Calculated properties

HfCrPt4 in Pmmm (on the lattice of HfMoPt4) was studied in PET-OMat-S (machine-learned potential) (remark: without LO-TO splitting), where its highest phonon wavenumber at q = 0 (without LO–TO splitting) equals 193 cm-1.
trisodium hexafluorochromate (Na3CrF6) in P-31c was studied in r2SCAN meta-GGA (remark: without LO-TO splitting), where its highest phonon wavenumber at q = 0 (without LO–TO splitting) equals 609 cm-1.
Within optB88-vdW, YZrAs2 in R-3m (remark: without LO-TO splitting) is found to have a highest phonon wavenumber at q = 0 (without LO–TO splitting) of 228 cm-1.
tin monoarsenide (SnAs) in P63/mmc was studied in r2SCAN meta-GGA (remark: without LO-TO splitting), where its highest phonon wavenumber at q = 0 (without LO–TO splitting) equals 185 cm-1.
cubic perovskite strontium metagermanate was studied in r2SCAN meta-GGA (remark: without LO-TO splitting), where its highest phonon wavenumber at q = 0 (without LO–TO splitting) equals 616 cm-1.
ZnFeP2O7 in P-1 was studied in r2SCAN+U (remark: without LO-TO splitting), where its highest phonon wavenumber at q = 0 (without LO–TO splitting) equals 1162 cm-1.
In3Ga5P6As2 in R3m was studied in PET-OMAD-S (machine-learned potential) (remark: without LO-TO splitting), where its highest phonon wavenumber at q = 0 (without LO–TO splitting) equals 356 cm-1.
Within r2SCAN+rVV10, diindium pentatelluride (In2Te5) in C2/m (remark: without LO-TO splitting) is found to have a highest phonon wavenumber at q = 0 (without LO–TO splitting) of 203 cm-1.
beta-triniobium octabromide was studied in LAK (remark: without LO-TO splitting), where its highest phonon wavenumber at q = 0 (without LO–TO splitting) equals 295 cm-1. In the lab, Nb3Br8 (R-3m) shows a highest zone-centre phonon of 310 cm⁻¹ (300 K, polarized Raman scattering).
Within SevenNet-0+D3(BJ) (machine-learned potential), spinel zinc gallium oxide (remark: without LO-TO splitting) is found to have a highest phonon wavenumber at q = 0 (without LO–TO splitting) of 673 cm-1. Experimentally, it has a highest zone-centre phonon of 706 cm⁻¹ (powder, Raman).
Within DFT (PBEsol), Cd3SnS2Se2 in Cmmm (on the lattice of Pb3SnS2Se2) (remark: without LO-TO splitting) is found to have a highest phonon wavenumber at q = 0 (without LO–TO splitting) of 146 cm-1.
Within HSEsol, DyPdBi in F-43m (remark: not the ground state; without LO-TO splitting) is found to have a highest phonon wavenumber at q = 0 (without LO–TO splitting) of 139 cm-1.
SrCO3 in R3m (-1% uniaxial strain along [1-100]) was studied in BEEF-vdW (remark: without LO-TO splitting), where its highest phonon wavenumber at q = 0 (without LO–TO splitting) equals 1398 cm-1. Experiment gives unstrained SrCO3 (Pnma) a highest zone-centre phonon of 1546 cm⁻¹ (298 K, Raman spectroscopy).
GeSbSe in C2/m was studied in r2SCAN+rVV10 (remark: without LO-TO splitting), where its highest phonon wavenumber at q = 0 (without LO–TO splitting) equals 288 cm-1.
CsNa2BO3 in Pmmn was studied in r2SCAN meta-GGA (remark: without LO-TO splitting), where its highest phonon wavenumber at q = 0 (without LO–TO splitting) equals 1233 cm-1.
Within r2SCAN+D4, NaAg4Cl5 in I4/mmm (remark: without LO-TO splitting) is found to have a highest phonon wavenumber at q = 0 (without LO–TO splitting) of 203 cm-1.
Cd2AlBiO6 in R3 was studied in MACE-MPA-0 (machine-learned potential) (remark: without LO-TO splitting), where its highest phonon wavenumber at q = 0 (without LO–TO splitting) equals 588 cm-1.
Within r2SCAN meta-GGA, Pr5As2O10Cl in C2/m (remark: without LO-TO splitting) is found to have a highest phonon wavenumber at q = 0 (without LO–TO splitting) of 753 cm-1.
ScTiZn in P4/nmm was studied in PET-OMAD-S (machine-learned potential) (remark: without LO-TO splitting), where its highest phonon wavenumber at q = 0 (without LO–TO splitting) equals 273 cm-1.
Within r2SCAN+rVV10, MnGeON in P4/nmm (remark: has imaginary modes; without LO-TO splitting) is found to have a highest phonon wavenumber at q = 0 (without LO–TO splitting) of 626 cm-1.
BaAu2SiSe2Te2 in C2 (fixed BaAg2SiSe2Te2 cell) was studied in HSE06 hybrid DFT (remark: without LO-TO splitting), where its highest phonon wavenumber at q = 0 (without LO–TO splitting) equals 403 cm-1.
Within r2SCAN meta-GGA, magnesium ditantalate (MgTa2O6) in P42/mnm ((001) in-plane biaxial strain of -1.5%) (remark: without LO-TO splitting) is found to have a highest phonon wavenumber at q = 0 (without LO–TO splitting) of 913 cm-1.
MgCd3Te4 in I-42m was studied in r2SCAN meta-GGA (remark: without LO-TO splitting), where its highest phonon wavenumber at q = 0 (without LO–TO splitting) equals 248 cm-1.
Ag2MgSiS2Se2 in C2 was studied in PET-MAD-S 1.6 (machine-learned potential) (remark: without LO-TO splitting), where its highest phonon wavenumber at q = 0 (without LO–TO splitting) equals 480 cm-1.
Na2MgSiSe4 in I-42m was studied in r2SCAN meta-GGA (remark: without LO-TO splitting), where its highest phonon wavenumber at q = 0 (without LO–TO splitting) equals 420 cm-1.
Cd4Se2STe in Cmmm was studied in DFT-LDA (remark: without LO-TO splitting), where its highest phonon wavenumber at q = 0 (without LO–TO splitting) equals 199 cm-1.
Within r2SCAN+rVV10, Mg3GeTe4 in I-42m (remark: without LO-TO splitting) is found to have a highest phonon wavenumber at q = 0 (without LO–TO splitting) of 259 cm-1.
mercuric fluorosilicate (HgSiF6) in R-3 was studied in r2SCAN meta-GGA (remark: without LO-TO splitting), where its highest phonon wavenumber at q = 0 (without LO–TO splitting) equals 697 cm-1.
Within MACE-MPA-0 (machine-learned potential), CoCu3Al8 in C222 (remark: without LO-TO splitting) is found to have a highest phonon wavenumber at q = 0 (without LO–TO splitting) of 332 cm-1.
Within rVV10, ZnAl2GeO6 in P-3m1 (remark: doubtful; without LO-TO splitting) is found to have a highest phonon wavenumber at q = 0 (without LO–TO splitting) of 862 cm-1.
Within DFT (PBEsol), RbAsCl3F in P1 (remark: without LO-TO splitting) is found to have a highest phonon wavenumber at q = 0 (without LO–TO splitting) of 601 cm-1.
Within PET-OMat-S (machine-learned potential), Rh3AuAl4 in P4/mmm (remark: without LO-TO splitting) is found to have a highest phonon wavenumber at q = 0 (without LO–TO splitting) of 374 cm-1.